Formula & Symmetry & System & Theory & Remark & Result & observed \\
\hline
AlY2CaO & P4/mmm & - & SevenNet-0 (machine-learned potential) & - & volume 21.5 Å^3/atom & - \\
Fe2Nd2O3Se2 & I4/mmm & - & r²SCAN & - & shear modulus G 46.8 GPa; elastic modulus 120 GPa; negative ratio of transverse to axial strain 0.28; mass per unit volume 6.65 g/cc; hydrostatic bulk modulus 82.5 GPa; universal anisotropy index A^U 0.63 & - \\
PbAgSeF & P4/nmm & - & r²SCAN & - & CBM effective mass 0.74 m₀ & - \\
Rh3AgZn4 & P4/mmm & - & r²SCAN & - & E_form -0.37 eV per atom & - \\
La6SbAs5 & C2/m & - & r2SCAN+rVV10 & - & principal component of the electric field gradient at the antimony site 0.19 ×10²¹ V/m²; antimony electric field gradient (EFG) asymmetry parameter 0.59; Sb quadrupolar coupling constant C_Q (absolute value) 2.54 MHz; highest Sb NQR frequency 0.718 MHz & - \\
WLuO4 & P2/c & under 10 GPa pressure & r²SCAN & - & lowest Γ-point phonon frequency excluding acoustic modes (imaginary reported as negative) 101.9 cm^-1 & - \\
KBe2BO3F2 & R32 & -0.75% biaxial strain in the (10-10) plane & HSE & - & calculated band gap E_g 8.19 eV & unstrained KBe2BO3F2 (R32): optical gap = 8.45 eV (UV absorption edge) \\
Ga2Ni2La3 & Pbcm & - & r²SCAN & - & principal component of the electric field gradient at the nickel site 8.21 ×10²¹ V/m²; nickel electric field gradient (EFG) asymmetry parameter 0.11; Ni quadrupolar coupling constant C_Q (absolute value) 32.2 MHz; highest Ni NQR frequency 16.1 MHz & - \\
Fr2GdAgCl6 & Fm-3m & - & r2SCAN+rVV10 & - & net magnetization 0.26 T & - \\
WBa2O3F4 & Cc & - & HSE & - & electronic dielectric constant 2.88; refr. index 1.70; optical anisotropy Δn 0.113; R (below E_g) 0.067; electronic dipole polarizability 14.5 Å³ per formula unit & - \\
SrAgAl2 & Cmcm & - & r²SCAN & - & ω_p 4.50 eV; Fermi velocity v_F (rms) 6.94 ×10⁵ m/s; ρ_0 × λ 18.0 ×10⁻¹⁶ Ω m²; ħω_p,min 3.90 eV; maximum plasma frequency 4.81 eV; electrical resistivity times electron mean free path (ρ·λ) for transport along the best axis 16.7 ×10⁻¹⁶ Ω m² & - \\
BiAl2Pd2Rh & P4/nmm & - & GGA-PBEsol & - & compression modulus 104 GPa & - \\
Cu2YSi2 & I4/mmm & - & r2SCAN, for the best-conducting or the mean polarisation & above a zero of ε1 at 1.14 eV that is too damped to count & lowest plasmon excitation energy (polarization-averaged or polarized along the best-conducting direction) 16.56 eV & - \\
Cs4CuP2Cl12 & C2/m & - & r2SCAN+rVV10 & - & ΔE_hull 0.0 meV atom⁻¹; E_coh per atom 3.10 eV per atom; mass per unit volume 3.36 g/cc & - \\
La4GeSbS2 & P2/m & - & r2SCAN+rVV10 & - & PDOS(E_F) of sulfur 3p orbitals per eV per atom of S 0.045 & - \\
(103)-oriented Au2BaSe2 surface & I41/amd & outermost layer half a layer of Au, subsurface Se, from the bulk band edges & HSE & - & conduction band minimum below the vacuum level 3.01 eV & - \\